First-principles data

Within PBEsol+DMFT, the Ta-Co compound Ta<sub>2</sub>Co in I4/mcm is found to have an electronic specific heat coefficient C<sub>el</sub>/T of 5.739 mJ/(mol K²).

Within PBEsol+DMFT, the Mg-Rh compound Mg<sub>2</sub>Rh in I4/mmm is found to have an electronic specific heat coefficient C<sub>el</sub>/T of 2.250 mJ/(mol K²).

Within PBEsol+DMFT, HfRu3C in R-3m is found to have an electronic specific heat coefficient C<sub>el</sub>/T of 4.295 mJ/(mol K²).

Measurements on MoP (P-6m2) find a Sommerfeld coefficient of 2.38 mJ/(mol K²) (from the heat capacity, on a single crystal). hexagonal MoP ((11-20) biaxial strain, ε = -1%) was studied in PBEsol+DMFT, where its electronic specific heat coefficient C<sub>el</sub>/T equals 2.006 mJ/(mol K²).

Within PBEsol+DMFT, hafnium vanadium tin sulfide (HfVSn<sub>2</sub>S<sub>8</sub>) in P3m1 ((0001) biaxial strain, ε = +0.5%) is found to have an electronic specific heat coefficient C<sub>el</sub>/T of 59.16 mJ/(mol K²).

BCFe₃Ho in P6₃/mmc, #194 was studied in PBEsol+DMFT, where its electronic specific heat coefficient C<sub>el</sub>/T equals 29.298 mJ/(mol K²).

MnFeB2 in Amm2 was studied in PBEsol+DMFT, where its electronic specific heat coefficient C<sub>el</sub>/T equals 67.56 mJ/(mol K²).

titanium selenide (TiSe) in P-6m2 was studied in PBEsol+DMFT, where its electronic specific heat coefficient C<sub>el</sub>/T equals 1.014 mJ/(mol K²).

Within PBEsol+DMFT, Hf4MnFe3 in P4/mmm is found to have an electronic specific heat coefficient C<sub>el</sub>/T of 18.328 mJ/(mol K²).

Within PBEsol+DMFT, nickel boride (NiB) in P2<sub>1</sub>/m is found to have an electronic specific heat coefficient C<sub>el</sub>/T of 1.420 mJ/(mol K²).

CoGe2Al6 in P-62m was studied in PBEsol+DMFT, where its electronic specific heat coefficient C<sub>el</sub>/T equals 4.428 mJ/(mol K²).

strontium titanium oxide (SrTi<sub>2</sub>O<sub>4</sub>) in Cmcm was studied in PBEsol+DMFT, where its electronic specific heat coefficient C<sub>el</sub>/T equals 10.150 mJ/(mol K²).

the Nb-Co-Ga compound NbCo<sub>4</sub>Ga<sub>3</sub> in I4/mmm was studied in PBEsol+DMFT, where its electronic specific heat coefficient C<sub>el</sub>/T equals 45.584 mJ/(mol K²).

Within PBEsol+DMFT, tantalum molybdenum nitride (TaMo<sub>2</sub>N) in Cmmm is found to have an electronic specific heat coefficient C<sub>el</sub>/T of 6.092 mJ/(mol K²).

yttrium cobalt bismuth antimonide (Y<sub>6</sub>CoBiSb) in P-6 ((10-10) biaxial strain, ε = +3%) was studied in PBEsol+DMFT, where its electronic specific heat coefficient C<sub>el</sub>/T equals 37.917 mJ/(mol K²).

Ti2GeO in R3m was studied in PBEsol+DMFT, where its electronic specific heat coefficient C<sub>el</sub>/T equals 9.500 mJ/(mol K²).

the Fe-Al-Pb compound Fe<sub>3</sub>Al<sub>2</sub>Pb in P-6m2 was studied in PBEsol+DMFT, where its electronic specific heat coefficient C<sub>el</sub>/T equals 125.28 mJ/(mol K²).

Within PBEsol+DMFT, the Zr-Fe-Zn compound Zr<sub>2</sub>FeZn<sub>3</sub> in R-3m is found to have an electronic specific heat coefficient C<sub>el</sub>/T of 24.078 mJ/(mol K²).

the Rh-Pt-Al compound RhPtAl<sub>2</sub> in Fm-3m was studied in PBEsol+DMFT, where its electronic specific heat coefficient C<sub>el</sub>/T equals 6.092 mJ/(mol K²).

Within PBEsol+DMFT, the Ti-W-Pt-Al compound TiWPtAl<sub>3</sub> in Amm2 is found to have an electronic specific heat coefficient C<sub>el</sub>/T of 4.008 mJ/(mol K²).

SnV2S5Te in P3m1 (+0.5% biaxial strain in the (0001) plane) was studied in PBEsol+DMFT, where its electronic specific heat coefficient C<sub>el</sub>/T equals 43.605 mJ/(mol K²).

Within PBEsol+DMFT, barium ruthenium zinc germanide (BaRuZnGe<sub>2</sub>) in I-4m2 is found to have an electronic specific heat coefficient C<sub>el</sub>/T of 7.400 mJ/(mol K²).

Ti2NiAl8 in P4/mmm was studied in PBEsol+DMFT, where its electronic specific heat coefficient C<sub>el</sub>/T equals 16.85 mJ/(mol K²).

ordered TiS₀.₅Se₀.₅Te in P3m1 was studied in PBEsol+DMFT, where its electronic specific heat coefficient C<sub>el</sub>/T equals 3.750 mJ/(mol K²).

WNbO4 in I41md was studied in PBEsol+DMFT, where its electronic specific heat coefficient C<sub>el</sub>/T equals 5.808 mJ/(mol K²).

Ta4RhAu3 in I4/mmm was studied in PBEsol+DMFT, where its electronic specific heat coefficient C<sub>el</sub>/T equals 10.424 mJ/(mol K²).

Within PBEsol+DMFT, the (001) face of Ba-Y-Ru compound BaY<sub>3</sub>Ru in Pmma (6.6 Å slab) is found to have an electronic specific heat coefficient C<sub>el</sub>/T of 19.185 mJ/(mol K²).

Within PBEsol+DMFT, nickel telluride (Ni<sub>2</sub>Te) in Cmcm is found to have an electronic specific heat coefficient C<sub>el</sub>/T of 10.461 mJ/(mol K²).

A (110) surface slab of Co-Pt-Al compound Co<sub>2</sub>PtAl<sub>3</sub> (thickness: approx. 8 Å, indexing: ordered cell, substitution: Si for outermost Al) was studied in PBEsol+DMFT, where its electronic specific heat coefficient C<sub>el</sub>/T equals 18.180 mJ/(mol K²).

the Ni-Au-Ga compound Ni<sub>2</sub>AuGa in P4/mmm was studied in PBEsol+DMFT, where its electronic specific heat coefficient C<sub>el</sub>/T equals 3.712 mJ/(mol K²).

Within PBEsol+DMFT, V<sub>4</sub>As<sub>2</sub>CN in P-3m1 (with the lattice vectors of V<sub>4</sub>Au<sub>2</sub>CN) is found to have an electronic specific heat coefficient C<sub>el</sub>/T of 28.504 mJ/(mol K²).

Within PBEsol+DMFT, TiZnMg2 in P4/mmm is found to have an electronic specific heat coefficient C<sub>el</sub>/T of 15.768 mJ/(mol K²).